LaCuSnS$_3$ (lanthanum copper tin sulfide) [P2$_1$/m]
functional: r²SCAN
bulk modulus: 49 GPa

La-In-Sn compound La$_9$In$_2$Sn [P4/mmm]
functional: r²SCAN
bulk modulus: 38 GPa

Hf$_4$InGaC$_2$ (hafnium indium gallium carbide) [R3m]
functional: r²SCAN
bulk modulus: 143 GPa

HfZr5C6 [C2/m]
functional: r²SCAN
bulk modulus: 233 GPa

Co2P3O10 [C2/c]
functional: r²SCAN+U
bulk modulus: 52 GPa

Ba$_6$Sn$_2$P (barium tin phosphide) [P2$_1$/c]
functional: r²SCAN
bulk modulus: 16 GPa

Mg31NiO32 [Pm-3m]
functional: r²SCAN+U
bulk modulus: 168 GPa

cubic strontium manganite
functional: r²SCAN+U
bulk modulus: 189 GPa
measured: SrMnO3 (4-layer polytype, P63/mmc): bulk modulus 115.6 GPa (powder, synchrotron XRD in diamond anvil cell)

IrAl5 [Pmmm]
functional: GGA-PBEsol
bulk modulus: 128 GPa

orthorhombic niobium oxyphosphate
functional: r²SCAN
bulk modulus: 150 GPa

Cd$_4$HgZnSe$_6$ (cadmium mercury zinc selenide) [P3m1]
functional: GGA-PBEsol
bulk modulus: 53 GPa

RuAl$_6$Ge$_2$ (ruthenium aluminum germanide) [P$\bar{6}$2m]
functional: r²SCAN
bulk modulus: 96 GPa

Mn(SO4)2 [R3]
functional: r²SCAN+U
bulk modulus: 50 GPa

BaPb2 [P-3m1]
functional: r²SCAN
bulk modulus: 32 GPa

Ba2AsF [R-3m]
functional: r²SCAN
bulk modulus: 29 GPa

CaCuGe [Pnma]
functional: r²SCAN
bulk modulus: 69 GPa

Na$_3$Zr$_4$Se$_7$ (sodium zirconium selenide) [C2/m]
functional: r²SCAN
bulk modulus: 64 GPa

Ti-V-Cr-Bi compound Ti$_5$VCrBi [Amm2]
functional: r²SCAN
bulk modulus: 100 GPa

zero-dimensional perovskite Cs4PbBr6 [R-3c]
functional: r²SCAN+rVV10
bulk modulus: 14 GPa
measured: bulk modulus 10.5 GPa (single crystal, high-pressure single-crystal XRD)

Ba$_3$Ca$_{12}$Nb$_{16}$O$_{48}$Rb [Fm$\bar{3}$]
functional: r²SCAN
bulk modulus: 186 GPa

CeNiSi (cerium nickel silicide) [I4$_1$md]
functional: MACE-MPA-0 (machine-learned potential)
bulk modulus: 98 GPa

BiFO$_4$S [C2/m]
functional: r²SCAN
bulk modulus: 68 GPa

NbVSe$_4$ (niobium vanadium selenide) [P2/m]
functional: r²SCAN+rVV10
bulk modulus: 37 GPa

SrCo2SbF8 [P-1]
functional: r²SCAN+U
bulk modulus: 59 GPa